Calculated properties

Calculations on zircon-type LuPO4 in I41/amd (at 6 GPa) with PBEsol yield a B_0 of 189 GPa. As measured, LuPO4 (I41/amd) has a bulk modulus of 184 GPa (powder, high-pressure X-ray diffraction).